First-principles data

crystal, space group, theory, result, lab value
BaPdIn, C2/m, r2SCAN meta-GGA, shear modulus μ 16.2 GPa; elastic modulus (E) 41.6 GPa; Poisson's ratio 0.29; crystal density 6.74 g/cm^3; bulk modulus −V(∂P/∂V) 30.9 GPa; A^U 2.0, -
BaCaAsF, P4/nmm, r2SCAN+rVV10, shear modulus μ 17.4 GPa; elastic modulus (E) 45.5 GPa; Poisson's ratio 0.31; crystal density 4.29 g/cm^3; bulk modulus −V(∂P/∂V) 38.1 GPa; A^U 1.3, -
Rh, P-62m, r2SCAN meta-GGA, shear modulus μ 105 GPa; elastic modulus (E) 279 GPa, "Rh (Fm-3m): shear modulus = 154.2 GPa (single crystal, Voigt average of elastic constants measured at room temperature), Young's modulus = 379 GPa (293 K, low reliability)"
SrV2O6, C2/m, r2SCAN meta-GGA, shear modulus μ 22 GPa; elastic modulus (E) 52 GPa, -
Sr5CaSe6, C2/m, r2SCAN+rVV10, shear modulus μ 31.6 GPa; elastic modulus (E) 77.7 GPa; Poisson's ratio 0.23; crystal density 4.45 g/cm^3; bulk modulus −V(∂P/∂V) 47.7 GPa; A^U 0.63, -
Ti4VCo3, Pmmm, r2SCAN meta-GGA, shear modulus μ 79.1 GPa; elastic modulus (E) 200 GPa; Poisson's ratio 0.26; crystal density 6.27 g/cm^3; bulk modulus −V(∂P/∂V) 141 GPa; A^U 0.01, -
Pd7Ge2Bi, I4/mmm, r2SCAN meta-GGA, shear modulus μ 41.8 GPa; elastic modulus (E) 115 GPa; Poisson's ratio 0.37; crystal density 10.9 g/cm^3; bulk modulus −V(∂P/∂V) 146 GPa; A^U 0.47, -
BiTa7O19, P-6c2, r2SCAN meta-GGA, shear modulus μ 35.6 GPa; elastic modulus (E) 101 GPa; Poisson's ratio 0.42; crystal density 8.78 g/cm^3; bulk modulus −V(∂P/∂V) 200 GPa; A^U 28, -